Computed values

## tetragonal Cu2MgGeSe4 (space group I-4)
HSE results
computed smallest direct gap: 1.30 eV

## orthorhombic LiCaBi (space group Pnma)
HSE results
computed smallest direct gap: 1.03 eV

## rhombohedral BaHfF6 (space group R-3)
HSE results
computed smallest direct gap: 9.45 eV
density: 5.75 g cm⁻³
decomposition energy (negative if stable): 17 meV per atom

## rhombohedral BaBiO3 (space group R-3)
HSE results
computed smallest direct gap: 1.82 eV

## rhombohedral TlCdF3 (space group R3m)
r²SCAN results
computed smallest direct gap: 4.62 eV

## rhombohedral CuAs2Cl (space group R3m)
HSE results
computed smallest direct gap: 1.48 eV

## monoclinic Ir3PSe4 (space group Cc)
HSE06+D3 results
computed smallest direct gap: 1.28 eV
computed SOC-corrected band gap: 0.98 eV
density: 11.26 g cm⁻³
decomposition energy (negative if stable): 108 meV per atom

## orthorhombic Al4O5Cl2 (space group Immm)
HSE06+D3 results
computed smallest direct gap: 5.92 eV
density: 3.34 g cm⁻³
decomposition energy (negative if stable): 95 meV per atom

## monoclinic Cd2B2O5 (space group Pc)
r²SCANh results
computed smallest direct gap: 3.87 eV
density: 5.34 g cm⁻³

## orthorhombic KCuZrSe3 (space group Cmcm)
HSE results
computed smallest direct gap: 1.02 eV
density: 4.84 g cm⁻³
experiment: band gap = 0.9 eV (powder, diffuse reflectance)

## tetragonal Sr2HgP2 (space group I4/mmm)
HSE results
computed smallest direct gap: 1.73 eV

## cubic Na3SbSe4 (space group I-43m)
HSE results
computed smallest direct gap: 1.99 eV